Calculated properties

r2SCAN+U run on BaLaCuRuO6 in I-4 finished: main component Vzz of the EFG tensor at Ru = -4.97 ×10²¹ V/m², asymmetry parameter η of the Ru EFG tensor = 0.00, Ru NQCC (absolute value) = 55.2 MHz, highest ν_NQR(Ru) = 16.6 MHz
r2SCAN+U run on CsMnTiOF5 in Imma finished: energy above the ground-state hull = 22 meV per atom, crystal density = 3.95 g/cm³
PBEsol run on indium(III) phosphide (InP) in I4/m (remark: without LO-TO splitting) finished: highest-frequency Γ mode without LO–TO splitting = 357 cm^-1 [experiment: InP (zincblende, F-43m): highest zone-centre phonon 308.2 cm⁻¹ (4.2 K, quoted from earlier work)]
r2SCAN+rVV10 run on BaMnO3 in R3m, neutral Mn vacancy (site 3 of 3), 30-atom cell finished: total spin magnetic moment of the cell = 5 μ_B, maximum local spin moment = 2.546 μ_B
PET-OMat-S (machine-learned potential) run on CdTl2SiSe4 in I-42m finished: minimum optical phonon frequency ω_min at the Γ point (imaginary modes negative) = 11.28 cm^-1
WC run on Ag2Pd3Sn2 in R3m finished: volume = 18.1 Å³ per atom
LDA (VWN) run on Zr3Ga in Pmmn, on the lattice of Ti3Ga finished: density of states within about 0.2 eV of the Fermi energy = 0.961 states/eV per atom
r2SCAN run on LiRuO4 in Cmcm finished: NN Ru–O separation = 1.71 Å, NN Li–O separation = 2.07 Å
r2SCAN+rVV10 run on KZnBi in P63/mmc finished: solar absorptance of an opaque sample = 65 %, visible transmittance T_vis at a film thickness of 10 nm = 32 %, bandwidth of hyperbolic dispersion = 0.00 eV, average interband ε₂ between 800 and 2500 nm = 6.3
r2SCAN run on CsCd2F6 in P-31m finished: NN Cd–F separation = 2.18 Å, NN Cs–F separation = 3.03 Å
r2SCAN run on LaCuZn11 in C2/m finished: bare Drude plasma energy = 5.31 eV, lowest principal unscreened plasma frequency = 4.46 eV, energy of the lowest plasmon mode = 12.36 eV, negative of the ratio of the real to the imaginary part of the permittivity at 633 nm = 0.31, solar absorptance of an opaque sample = 29 %, visible transmittance T_vis at a film thickness of 10 nm = 12 %
r2SCAN with HSE06 band edges run on Bi4V2O11 in Cm (remark: The perfect crystal gains by a distortion that a defect or a carrier set off in another calculation, so it is probably unstable at 0 K, and these numbers are for the undistorted form) finished: p-type doping limit above the VBM = 1.92 eV
r2SCAN run on Sr2NbO4 in I4/mmm finished: imaginary part of the interband dielectric function at 0.5 eV = 0.99, imaginary part of the interband dielectric function at 0.75 eV = 8.0, imaginary part of the interband dielectric function at 1 eV = 0.43, imaginary part of the interband dielectric function at 1.25 eV = 0.19, imaginary part of the interband dielectric function at 1.5 eV = 0.12, imaginary part of the interband dielectric function at 2 eV = 0.49
r2SCAN+rVV10 run on TiSnO3 in P21/m, (111) surface, ending in Sn (out of SnO) over O, O, O (out of SnO) and Ti, from the bulk band edges finished: surface electron affinity (EA) = 3.07 eV
r2SCAN run on Zr3TiZn2N2 in Pm finished: density of states within about 0.4 eV of the Fermi energy = 0.433 states/eV per atom, highest zone-center phonon frequency of the computed cell = 554.4 cm^-1, mixing energy relative to Ti2ZnN and Zr2ZnN in the R-3m structure = 11.72 meV per atom
r2SCAN run on La3Ir2Ga4 in C2/m finished: stiffness coefficient c11 = 129 GPa, stiffness coefficient c12 = 70.0 GPa, stiffness coefficient c13 = 48.8 GPa, stiffness coefficient c22 = 135 GPa, stiffness coefficient c23 = 70.4 GPa, stiffness coefficient c33 = 112 GPa
r2SCAN run on niobium metal (Nb) in Im-3m, Si at infinite dilution (remark: it replaces Nb) finished: solution energy relative to the elemental solute = -1.11 eV, enthalpy of solution at saturation = 0.85 eV, volume change = -5.5 Å³ per solute atom, strongest solute–vacancy binding energy among neighboring sites = 0.53 eV
AK13 run on SrPbW2S8 in I-4 (remark: doubtful) finished: electron effective mass = 1.51 m₀
PBEsol run on ZnGaSbTe in R3m finished: calculated minimum vertical band gap = 0.477 eV
PBEsol run on Lu3ScTi2Co6 in Cm finished: formation enthalpy = -0.29 eV/atom
r2SCAN run on V2InSn2 in Cmce finished: volume = 19.9 Å³ per atom
PBEsol+DMFT run on Ba3SrFe2O9 in P-3m1 (remark: not the ground state) finished: highest long-lived on-site d-electron moment in the paramagnetic (PM) phase = 2.909 μ_B, largest unscreened (instantaneous) d-shell local moment = 3.171 μ_B
r2SCAN+U shifted to the HSE06 gap run on NiWO4 in C2/m finished: refractive index at 589 nm nearly normal to the ab plane = 2.11, refractive index at 589 nm for light polarized along b = 2.17, principal refractive index at 589 nm (6° from a) = 2.17
r2SCAN+U run on CuCoP2O7 in P1 finished: modulus of rigidity (G) = 38.0 GPa, E = 101 GPa, Poisson's ratio = 0.33, crystal density = 4.08 g/cm³, hydrostatic bulk modulus = 68.4 GPa, A^U = 5.9
r2SCAN+rVV10 run on V2Mo2O11 in R-3m finished: crystal density = 3.80 g/cm³, decomposition energy (negative if stable) = 117 meV per atom, energy of cohesion = 5.72 eV/atom
r2SCAN+rVV10 with HSE06 band edges run on film of hexagonal MoP(10-10) on cubic IrP3(110) (remark: this method failed a lab check: a barrier's change between two metals on one substrate) finished: n-type Schottky barrier height = 0.98 eV, p-type Schottky barrier height = -0.28 eV
mBEEF run on CuCo2Al3 in I4/mmm finished: density of states within about 0.4 eV of the Fermi energy = 0.467 states/eV per atom
PBEsol run on Mg4PdCu2 in R-3m finished: K0 = 66 GPa
r2SCAN+U run on Y2NiRuO6 in P21/c finished: Y RMS displacement per axis at 298 K = 0.069 Å, Ni RMS displacement per axis at 298 K = 0.064 Å, Ru RMS displacement per axis at 298 K = 0.055 Å, O RMS displacement per axis at 298 K = 0.077 Å
r2SCAN+rVV10 run on LaInS2 in R3m finished: average Bader charge of La = 1.89 e, average Bader charge of In = 0.65 e, average Bader charge of S = -1.27 e
r2SCAN+U run on Cs2PuO2Br4 in P21/c finished: NN Pu–O separation = 1.74 Å, NN Pu–Br separation = 2.83 Å, NN Cs–O separation = 3.34 Å
r2SCAN run on Ti4O3N(100) surface in Pm-3m, outermost layer Ti2O2, subsurface Ti2ON and, on the other side, outermost layer Ti2ON, subsurface Ti2O2 finished: average isotropic surface stress (positive = tensile) = 7.1 N/m